| Formula | Space group | Case | observed | Theory | Remark | Result |
|---|---|---|---|---|---|---|
| Sr2TeBr2 | R-3m | - | - | HSE06+BSE | - | binding energy of the lowest Q = 0 exciton 0.441 eV; optical gap (lowest bright exciton) 3.499 eV; refractive index at λ = 589 nm from the Bethe–Salpeter equation 2.211 |
| ordered Cs1.5Rb0.5N3Br | P4 | - | - | HSE06+BSE | - | binding energy of the lowest Q = 0 exciton 2.517 eV; refractive index at λ = 589 nm from the Bethe–Salpeter equation 1.811 |
| CaSe2O5 (calcium pyroselenite) | C2/c | - | - | HSE06+BSE | - | binding energy of the lowest Q = 0 exciton 1.438 eV; optical gap (lowest bright exciton) 3.419 eV; refractive index at λ = 589 nm from the Bethe–Salpeter equation 2.027 |
| MgO | P42/mnm | - | MgO (Fm-3m): exciton binding 0.08 eV (by optical reflectance); MgO (periclase, Fm-3m): refractive index 1.74 (visible light) | HSE06+BSE | - | binding energy of the lowest Q = 0 exciton 0.624 eV; refractive index at λ = 589 nm from the Bethe–Salpeter equation 1.781 |
| geikielite (MgTiO3) | R-3 | - | refractive index 2.19 (geikielite (hexagonal), mean index) | HSE06+BSE | - | binding energy of the lowest Q = 0 exciton 0.924 eV; optical gap (lowest bright exciton) 4.357 eV; refractive index at λ = 589 nm from the Bethe–Salpeter equation 2.238 |
| Ba2ScBiO6 | R-3 | on the lattice of Pb2ScBiO6 | - | HSE06+BSE | - | binding energy of the lowest Q = 0 exciton 0.538 eV; refractive index at λ = 589 nm from the Bethe–Salpeter equation 2.203 |
| C9H5N | P-1 | - | - | G0W0+BSE | - | binding energy of the lowest Q = 0 exciton 1.784 eV; optical gap (lowest bright exciton) 3.866 eV; refractive index at λ = 589 nm from the Bethe–Salpeter equation 1.901 |
| HfO2 (hafnium(IV) oxide) | Pbcn | - | HfO2 (phase not stated): refractive index 1.95 (infrared) | HSE06+BSE | - | binding energy of the lowest Q = 0 exciton 0.630 eV; optical gap (lowest bright exciton) 5.807 eV; refractive index at λ = 589 nm from the Bethe–Salpeter equation 2.089 |
| C6H8Al2O4 | P-1 | +2% uniaxial strain along [001], other dimensions held | - | G0W0+BSE | - | binding energy of the lowest Q = 0 exciton 1.399 eV; optical gap (lowest bright exciton) 4.435 eV; refractive index at λ = 589 nm from the Bethe–Salpeter equation 1.766 |
| CaO | Pm-3m | - | CaO (NaCl type, Fm-3m): refractive index 1.84 (average over various wavelengths) | HSE06+BSE | - | binding energy of the lowest Q = 0 exciton 0.378 eV; optical gap (lowest bright exciton) 4.426 eV; refractive index at λ = 589 nm from the Bethe–Salpeter equation 2.159 |
| ordered Ga0.2Al0.8P | R3m | - | - | HSE06+BSE | doubtful: the k-mesh, or the interpolation on it, may be too coarse | binding energy of the lowest Q = 0 exciton 0.255 eV; optical gap (lowest bright exciton) 2.705 eV |
| CuSnCl3 | Pm | - | - | HSE06+BSE | - | binding energy of the lowest Q = 0 exciton 0.709 eV; optical gap (lowest bright exciton) 2.792 eV; refractive index at λ = 589 nm from the Bethe–Salpeter equation 2.216 |
| HfTi2GeO8 | Cmm2 | - | - | HSE06+BSE | - | binding energy of the lowest Q = 0 exciton 0.417 eV; refractive index at λ = 589 nm from the Bethe–Salpeter equation 2.393 |
| pyrite-type GeN2 | - | +1% biaxial strain in the (001) plane | - | G0W0+BSE | - | binding energy of the lowest Q = 0 exciton 0.278 eV; refractive index at λ = 589 nm from the Bethe–Salpeter equation 2.654 |
| ordered Na0.5Li1.5BF5 | C2/m | -0.5% biaxial strain in the (001) plane | - | G0W0+BSE | - | binding energy of the lowest Q = 0 exciton 2.218 eV; optical gap (lowest bright exciton) 10.48 eV; refractive index at λ = 589 nm from the Bethe–Salpeter equation 1.319 |
| CsLiZrF6 | P312 | - | - | G0W0+BSE | - | binding energy of the lowest Q = 0 exciton 3.733 eV; optical gap (lowest bright exciton) 7.900 eV; refractive index at λ = 589 nm from the Bethe–Salpeter equation 1.459 |